DFT results

formula; symmetry; case; method; result; experimental value
TiSiC2; P3m1, trigonal; -; MACE-MPA-0 (machine-learned potential); minimum optical phonon frequency ω_min at the Γ point (imaginary modes negative) 188.4 1/cm; -
AuSc3O; Pm-3m, cubic; -; PBE; "mass density 6.89 g/cc; signed distance to the hull of all other phases (positive above) -29 meV/atom; cohesion energy 5.31 eV per atom; D(E_F) 0.80 per eV per atom"; -
GaInS2; P-1, triclinic; -; r2SCAN+rVV10; mean atomic volume 22.3 A^3/atom; -
CuLaSi; P63/mmc, hexagonal; -; LDA; mean atomic volume 20.3 A^3/atom; volume 21.41 Å³/atom (diffraction)
α-sodium vanadium trioxide; C2/c, monoclinic; -; r2SCAN+rVV10; "mean refractive index change per unit pressure 15.25 10⁻³ per GPa; maximum stress-optic constant C 16.39 per TPa; maximum M_2 (longitudinal acoustic mode) 11.4 10⁻¹⁵ s³/kg; max. Brillouin FOM (n⁷p²/ρv) 399 10⁻⁹ m² s/kg"; -
germanium oxide; Pnnm, orthorhombic; -; r2SCAN+rVV10; magnetization M 0.00 μB/atom; -
HfNb2C3; P-3m1; wavelength: 633, thickness: 10; PBEsol; "CIE b* -3; CIELAB chroma 7; flat-surface solar absorptance 46 %; luminous transmittance in daylight (10 nm film) 46 %; energy width of the hyperbolic regime 0.00 eV; absolute reflectance anisotropy between polarizations at 633 nm 2 points"; -
α-tellurium(IV) oxide; -; -; r²SCAN; "hole effective mass in the heaviest direction 2.44 m_0; splitting between the top two valence bands at the VBM 0.50 eV; smallest vertical gap to the next band up among states near the conduction band edge 0.71 eV; smallest separation ΔE_min to the next band for near-edge hole states 0.04 eV; energy of the lowest opposite-spin conduction state above the conduction band minimum 0.00 eV; depth of the highest opposite-spin valence state below the valence band maximum 0.00 eV"; -
ZrNa2Br6; P-31m, trigonal; -; HSE06; theoretical minimum vertical gap between the valence and conduction bands 3.87 eV; -
CsCl-type PdMg; -; -; PBE; formation energy from the elements -0.71 eV per atom; -
NaK3O2; R-3m, rhombohedral; -; HSE06; theoretical E_gap 2.94 eV; -
Os; P63/mmc; at 4.5 GPa; r²SCAN; "average DOS within approximately ±0.2 eV of the Fermi level 0.547 states/eV per atom; average Fermi velocity 8.311 10⁵ m/s; unscreened plasma energy averaged over polarisation directions 8.706 eV; Drude ħω_p (ab-plane component) 8.176 eV; Drude ħω_p (c-axis component) 9.679 eV; ρ_0λ averaged over transport directions 5.540 10⁻¹⁶ Ω m²"; -
Ti2CSb2; R-3m, rhombohedral; -; r2SCAN+rVV10, from the Fermi surface; mean plasma energy ħω_p 4.80 eV; -
NiZr2; Fddd, orthorhombic; -; PBE; bulk elastic modulus 121 GPa; NiZr2 (CuAl2 type (C16), I4/mcm): bulk modulus 119 GPa (extrapolated to 0 K)
CuMnTi; P4/nmm, tetragonal; -; r²SCAN; "largest local moment 3.71 μB; magnetization 0.00 T; absolute spin polarisation at the Fermi level 0.0 %; energy by which FM order is favored over the best competing order -234.5 meV per magnetic atom"; -
Ir6Zr4Ge7; Im-3m, cubic; -; PBE; magnetization M 0.00 μB/atom; -
Nb2Ta2Pb3O13; Cm, monoclinic; -; r²SCAN; mean atomic volume 14.9 A^3/atom; -
LiZn2O4B; Pc, monoclinic; -; r2SCAN, averaged at 300 K; ⟨m_h*⟩ 1.94 m_0; -
Cu3I2Cl; Pnma, orthorhombic; -; r2SCAN+rVV10; mean atomic volume 23.4 A^3/atom; -
zinc-blende CdTe; F-43m; +1.5% biaxial strain in the (001) plane; LDA; "direction-averaged hole mass m_h (harmonic mean) 0.112 m_0; strain energy 1.493 meV/atom; mean in-plane stress σ_∥ (positive = tensile) 0.623 GPa"; unstrained CdTe (F-43m): hole mass 0.72 mₑ (of the heavy hole)
SnTl2Te2; Cm, monoclinic; -; LDA; mass density 8.56 g/cc; -
GaPdZr; P-62m, hexagonal; -; r2SCAN, from the optical spectrum; Drude plasma frequency 2.72 eV; -
W2Nb; I4/mmm, tetragonal; -; SCAN; mean atomic volume 16.3 A^3/atom; -
Fe2Ni6O9; P-31m, trigonal; -; r2SCAN+U; "mass density 6.15 g/cc; signed distance to the hull of all other phases (positive above) 48 meV/atom"; -